Simulation summary

PBE+SOC predicts that AlSb (space group F-43m) (at 2 GPa) has a V/N of 29.2 Å³/atom. Measurements on AlSb (F-43m) at ambient pressure find a volume of 28.86 Å³/atom (diffraction).